Computed values

| formula | space group | case | theory | remark | result | expt. |
|---|---|---|---|---|---|---|
| AgGa$_7$ | Fm$\bar{3}$m | - | r²SCAN | - | perceptual lightness L* 97; redness (a*) 0.00; CIELAB b* (+ yellow, − blue) 0.00; chroma C* 0.00 | - |
| HgCd4Se5 | R3m | neutral Se vacancy, site 3a at 0 0 0.65, Se-rich | r²SCAN+rVV10 | - | ΔE$_f$ without atomic relaxation 2.42 eV; change in total magnetic moment 0.0 μB | - |
| CrF$_2$ | P2$_1$/c | - | r²SCAN | - | cell length a 3.578 Å; cell parameter along the b axis 4.662 Å; c 5.510 Å; angle between the a and c axes 121.78 degrees | a = 3.505 Å (diffraction cell quoted from ICSD 31827, on the paper's own axes) |
| PoCl | C2/m | - | r²SCAN+rVV10 | - | Bader partial charge averaged over Po sites 0.59 e; Bader partial charge averaged over Cl sites -0.59 e | - |
| Fe2CoRh | P4/mmm | - | r²SCAN | - | magnetization 2.15 T; spin polarization ratio at the Fermi level -60 % | - |
| CuMnTeO$_5$F | Pna2$_1$ | - | r²SCAN+U | - | maximal altermagnetic spin-splitting energy 0.30 eV; average altermagnetic spin splitting 0.045 eV; altermagnetic (AM) stabilisation energy ΔE = min(E$_{non}$-AM) − min(E$_{AM}$) 2.5 meV per magnetic atom | - |
| Zr$_2$Te$_3$ | C2/m | - | r²SCAN+rVV10 | - | 4d orbital population per Zr atom (occupied states) 3.1; centroid of the occupied Zr 4d PDOS (E$_F$ = 0) -2.95 eV; 5s orbital population per Te atom (occupied states) 1.7; centroid of the occupied Te 5s PDOS (E$_F$ = 0) -12.02 eV; 5p orbital population per Te atom (occupied states) 4.4; centroid of the occupied Te 5p PDOS (E$_F$ = 0) -3.69 eV | - |
| GaNbO$_4$ | C2/m | interstitial Ga | r²SCAN with HSE06 band edges | further charges may be stable | ε(+3/+1) − E$_v$ 2.84 eV; E$_c$ − ε(+3/+1) 2.28 eV; ε(+1/−1) − E$_v$ 4.44 eV; E$_c$ − ε(+1/−1) 0.68 eV | - |
| HgZn$_2$S$_3$ | P6$_3$mc | - | HSE06 | - | formation energy from the elements -0.67 eV per atom | - |
| ZnInGaO4 | R3m | interstitial Au | DD-RSH-CAM | further charges may be stable | ε(+3/+1) − E$_v$ 1.78 eV; E$_c$ − ε(+3/+1) 2.68 eV; ε(+1/0) − E$_v$ 4.44 eV; E$_c$ − ε(+1/0) 0.03 eV | - |
| RbNa5Be8O11 | P-1 | - | r²SCAN | - | formation energy relative to the convex hull 0.0 meV/atom; cohesive energy 5.14 eV per atom; crystallographic density D$_x$ 2.77 g/cm³ | - |
| NbGa$_2$Al | I$\bar{4}$m2 | - | r²SCAN | - | absolute value of eQV_zz/h at the aluminum nucleus 4.16 MHz; highest Al NQR frequency 1.25 MHz | - |
| cubic Y$_2$O$_3$ | - | Si replacing Y | HSE06 | shallow levels aren't counted | highest stable charge state q$_{max}$ 2 e | - |
| Y$_6$MnS$_8$ | Fm$\bar{3}$m | - | r²SCAN | - | highest spin moment in any atom-centred sphere 4.38 μB | - |
| ordered Ba$_{0.5}$Sr$_{0.5}$Mg$_2$Ag$_3$ | P6/mmm | - | r²SCAN | - | V/N 23.4 Å³ per atom | - |
| CeNbO$_4$I | C2/m | - | r²SCAN | - | NN Nb–O separation 1.83 Å; NN Ce–O separation 2.20 Å; shortest I–I bond length 3.31 Å | - |
| CaRh$_2$O$_4$ | Pnma | - | r²SCAN | - | energy offset between the first and second valence bands 0.00 eV | - |
| La$_{12}$Ru$_2$Pt$_5$ | C2/m | - | r²SCAN | - | net μ$_{spin}$ (SOC) 0.71 μB per formula unit | - |
| C$_4$H$_8$Cl$_2$N$_8$Zn | P$\bar{1}$ | - | r²SCAN+rVV10 | - | avg. Bader vol. (Zn) 11.7 Å3; avg. Bader vol. (C) 5.6 Å3; avg. Bader vol. (N) 17.3 Å3; avg. Bader vol. (H) 3.1 Å3; avg. Bader vol. (Cl) 33.2 Å3 | - |
| 15R-ZnS | R3m | - | HSE06 | - | calculated bandgap 3.45 eV | ZnS (phase not stated): band gap = 3.66 eV (300 K) |
| PdC$_2$ | Pa$\bar{3}$ | - | SevenNet-l3i5 (machine-learned potential) | - | formation energy from the elements 0.95 eV per atom | - |
| La$_3$CuSnS$_7$ | P6$_3$ | - | r²SCAN shifted to the HSE06 gap | - | direct absorption edge (α = 1 μm⁻¹) 3.11 eV; calculated onset energy in excess of the band gap E$_g$ 0.23 eV; direct absorption edge (α = 10 μm⁻¹) 3.39 eV; α at 589 nm (direct transitions only) 0.00 per μm; η$_{max}$ of an ideal 0.5 μm thick solar cell (direct transitions only) 3.4 % | - |
| ordered Mg$_{0.25}$Hg$_{0.5}$Zn$_{0.25}$Te | R3m | - | r²SCAN | doubtful | average κ$_L$ at 300 K 1.152 W/m·K; in-plane (⊥ c) lattice thermal conductivity at 300 K 1.391 W/m·K; c-axis lattice thermal conductivity at 300 K 0.674 W/m·K; average lattice thermal conductivity of the isotopically pure crystal at 300 K 1.165 W/m·K | - |
| x-Ca2SiO4 | P21/c | at 300 K | r²SCAN | - | lattice thermal conductivity κ$_L$ 1.3 W/m·K; monoisotopic lattice thermal conductivity 1.3 W/m·K; κ$_{lat}$ (grain size 100 nm) 1.3 W/m·K; lattice component of thermal diffusivity 0.63 mm²/s; ρc_v 2.10 MJ/(m³ K); mode-heat-capacity-weighted average anharmonic linewidth as a percentage of frequency 3.9 | - |
| K$_3$Tl(SO$_4$)$_2$ | P$\bar{3}$m1 | - | HSE06 | - | calculated minimum vertical gap between the valence and conduction bands 5.42 eV; calculated band gap with SOC 5.07 eV; calculated spin-orbit-corrected direct band-gap energy 5.18 eV | - |
| LaPtSi$_2$ | Cmcm | - | PBEsol + spin-orbit coupling | - | temperature coefficient of resistivity at 300 K 0.38 % per K; 77 K resistivity 3.2 μΩ cm; lowest 8 nm nanowire resistivity among the three axes at 300 K 32 μΩ cm; current-weighted MFP at 300 K 8.1 nm; Drude lifetime τ$_D$ at T = 300 K 12 fs; electronic thermal conductivity from the Wiedemann–Franz law at 300 K 31 W/m·K | - |
| Ba3SrN2F2 | Cm | holes | r²SCAN + spin-orbit coupling | The undoped crystal's own electrons and holes change the coefficient by 10 μV/K or more up to 10¹⁸ per cm³ at 900 K, and the second set's often at heavier doping and lower temperature too. Those values hang on the gap, and on giving electrons and holes the same relaxation time. r2SCAN usually makes a gap too narrow. HSE06 gives these bands a gap of 2.14 eV; The holes are so heavy that they may hop rather than move in bands, which the calculation assumes | Seebeck coefficient S at T = 300 K and doping concentration 1e+18 cm⁻³ 814 μV K⁻¹; Seebeck coefficient S at T = 300 K and doping concentration 1e+19 cm⁻³ 616 μV K⁻¹; Seebeck coefficient S at T = 300 K and doping concentration 1e+20 cm⁻³ 418 μV K⁻¹; Seebeck coefficient S at T = 300 K and doping concentration 1e+21 cm⁻³ 220 μV K⁻¹ | - |
| V$_2$ZnPd$_5$ | I4/mmm | - | WC | - | electronic DOS in a window of about ±0.2 eV centered on the Fermi energy 1.090 states/eV per atom; spin polarization near E$_F$ 92.09 %; largest single-site spin moment (m$_{max}$) 1.878 μB | - |
| Sr3PtCu | P21/m | - | r²SCAN | - | calculated bandgap 0.00 eV | - |
| SrBi$_2$O$_4$ | R$\bar{3}$m | +1.5% uniaxial deformation along [11$\bar{2}$0] | HSE06+D3(BJ) | - | calculated bandgap 3.14 eV | - |
| B$_x$Pd$_{1-x}$N (x = 0.967) | P6$_3$/mmc | randomly mixed alloy | r²SCAN+rVV10 | The cell didn't keep the structure that is given, since its atoms moved up to 1.3 Å from their sites, the atoms of one kind of site moved 0.32 Å together and it was strained by 11%, so its values are those of a distorted form | mean bond length d$_{av}$(B–N) 1.45 Å; mean bond length d$_{av}$(Pd–N) 1.99 Å | - |
| CaMg$_3$GeN$_4$ | Cm | - | r²SCAN | - | electron effective mass m$_e$* along the b direction 0.21 m₀; m$_e$* (7° from c*) 0.28 m₀; m$_e$* at 7° from a 0.38 m₀ | - |